Mg₅HfPd₆ intermetallic in Immm | r2SCAN | colour CIELAB (L*): 82 | colour CIELAB (a*): -1 | colour CIELAB (b*): 7 | colour CIELAB (C*): 7
VP₂O₇ in P2₁ | r²SCAN+U | magnetisation: 0.093 T
TaNbWMo in P4mm | r²SCAN+SOC | energy of formation: -0.12 eV per atom
hexagonal CrSi₂ | HSE06 | theoretical band gap: 1.38 eV [measured: band gap = 0.4 eV (hexagonal C40, quoted from earlier experiments)]
Sc5Al2 in R-3m | r2SCAN | wavelength (dip in reflectance): 720 nm | reflectance (dip in reflectance): 50 %
Cs₂Ag₂TiS₄ (cesium silver titanium sulfide) in P4₂/mcm | Boltzmann transport with scattering in proportion to the density of states (r²SCAN's bands fitted to HSE06's, with spin-orbit coupling) | Seebeck coefficient with 10²¹ electrons per cm³ at 600 K, with scattering in proportion to the density of states: 32 μV/K | Seebeck coefficient with 10²¹ holes per cm³ at 600 K, with scattering in proportion to the density of states: -11 μV/K
Ba₂AgAlS₄ (barium silver aluminum sulfide) in P2₁/c | r²SCAN+rVV10 | field gradient Vzz (Ag): -8.01 ×10²¹ V/m² | field gradient's asymmetry (Ag): 0.49 | field gradient Vzz (Al): 0.55 ×10²¹ V/m² | field gradient's asymmetry (Al): 0.78 | quadrupole coupling size (Al): 1.95 MHz | highest NQR line (Al): 0.534 MHz
Pm-3m SrTiO3(110) on F-43m ZnSe(110) | r²SCAN+rVV10 | work of separation: 1.07 J/m² | shortest distance across: 2.00 Å | interface dipole: -1.70 eV
Sb₂Se in P2₁/m | r²SCAN+rVV10 | reflectance (450 nm): 57 % | reflectance (550 nm): 54 % | reflectance (633 nm): 51 % | reflectance (650 nm): 51 %
Li₂AuVO₂ (lithium gold vanadium oxide) in P3̄m1 | r2SCAN | mean Bader basin volume (Li): 3.1 Å³ | mean Bader basin volume (Au): 26.9 Å³ | mean Bader basin volume (V): 7.8 Å³ | mean Bader basin volume (O): 12.6 Å³
K₂NiCrSe₄ (potassium nickel chromium selenide) in Fddd | r²SCAN with spin–orbit coupling | orbital moments (spins along b, Ni): 0.079 μB | orbital moments (spins along c, Ni): 0.078 μB
bixbyite In₂O₃ in Ia3̄, H–N complex (Hᵢ–N(O)) | r2SCAN (remark: N_O–H_i(+6) is lower with its parts further apart; N_O–H_i(+6) may not be converged; N_O–H_i(+4) may not be converged; the host may rearrange around N_O–H_i(+6)) | transition level above valence band (+6/+4): -0.59 eV
CeFeRhSi₂ (cerium iron rhodium silicide) in I4̄m2 | r2SCAN | mean Bader basin volume (Ce): 19.1 Å³ | mean Bader basin volume (Fe): 13.4 Å³ | mean Bader basin volume (Rh): 19.2 Å³ | mean Bader basin volume (Si): 15.2 Å³
CaZrO3 in Cmcm | PBEsol | volume: 12.4 Å³ per atom [measured: CaZrO3 (Pm-3m): volume = 12.99 Å³/atom (diffraction)]
Rb₂SiCl₆ in Fm3̄m | r²SCAN+rVV10 | volume: 25.6 Å³ per atom
AuSn₄(001) grown on Rb₂Se(111) | r²SCAN+rVV10 | shortest distance across: 2.77 Å | interface dipole: 2.61 eV